Simulation summary

Task: estimate the r2SCAN + SOC result for VCr$_2$Ru (F$\bar{4}$3m, no. 216).
Answer: vanadium orbital moment m$_{orb}$ for S ∥ a -0.016 Bohr magnetons and ruthenium orbital moment m$_{orb}$ for S ∥ a 0.034 Bohr magnetons

Task: estimate the r2SCAN meta-GGA result for ZrNb$_3$Mn$_6$Fe$_2$(11$\bar{2}$2) surface (P3m1, no. 156).
Answer: specific surface energy 2.2 J/m²

Q: What does r2SCAN meta-GGA give for pyrochlore samarium stannate?
A: The depth of the in-gap state of the self-trapped hole is 1.35 eV and the E$_{ST}$ (hole) is 0.39 eV.

Q: What does r2SCAN meta-GGA give for Cu$_2$HgSiSe$_4$ (I$\bar{4}$2m, no. 121)?
A: The volume is 23 Å³/atom.

Task: estimate the r2SCAN meta-GGA result for CuV$_2$Te$_4$ (Pm, no. 6).
Answer: computed energy gap 0.0 eV

Q: What does r2SCAN meta-GGA give for TaMnCoRu (F-43m)?
A: The computed energy gap is 0.0 eV.

Task: estimate the r2SCAN+rVV10 result for KGaCl$_3$ (P2$_1$/c, no. 14).
Answer: energy above hull (E$_{hull}$) 16 meV atom⁻¹, cohesive energy (E$_{coh}$) 3.32 eV/atom and density 2.50 g/cc

Task: estimate the r2SCAN meta-GGA result for Ni$_2$PdCu$_6$ (P$\bar{6}$m2, no. 187).
Answer: mean ε2 over 800–2500 nm (interband only, no Drude term) 35

Task: estimate the r2SCAN+rVV10 result for α-tin selenide.
Answer: powder d$_{eff}$ 0.00 pm/V and maximum second-order NLO coefficient d for co-polarized fundamental and SH waves 0.00 pm/V

Task: estimate the PBE0 result for Mg$_2$Cu (Fddd, no. 70).
Answer: formation energy -0.1 eV/atom
Experiment gives it a formation enthalpy of -28.65 kJ/mol, or -0.09898 eV/atom (calorimetry).

Q: What does r2SCAN meta-GGA give for CaMg3Zn (P21/m)?
A: The average Ca Bader charge is 1.28 e, the average Mg Bader charge is 0.65 e and the average Zn Bader charge is -3.24 e.

Task: estimate the r2SCAN meta-GGA result for cobalt digermanide (CoGe$_2$) (Cmce, no. 64).
Answer: percent change in lattice parameter a per 1% change in volume 0.34, Δb/b (%) per 1% ΔV/V 0.33 and percent expansion of the c axis for 1% volume expansion 0.33

Task: estimate the r2SCAN meta-GGA result for Co$_2$Pt (P$\bar{3}$m1, no. 164).
Answer: density 13.77 g/cc, decomposition energy (negative if stable) 130 meV atom⁻¹, cohesive energy (E$_{coh}$) 5.04 eV/atom and density of states at the Fermi level 0.73 per eV per atom

Q: What does r2SCAN+rVV10 give for a WSTe/ZrSe$_2$ van der Waals heterostructure (remark: unreliable, as it has next to no gap)?
A: The E$_b$ is 16.9 meV/Å^2 and the interlayer distance d is 3.65 Å.

Q: What does GGA-PBEsol give for BaNi$_2$Ga$_2$ (I4/mmm, no. 139)?
A: The (ρλ)_c is 19.09 10⁻¹⁶ Ω m².

Task: estimate the r2SCAN meta-GGA result for LaRhSi$_2$(010) surface (Cmcm, no. 63) (outermost layer a half-occupied layer of La, subsurface Si).
Answer: work function Φ 2.5 eV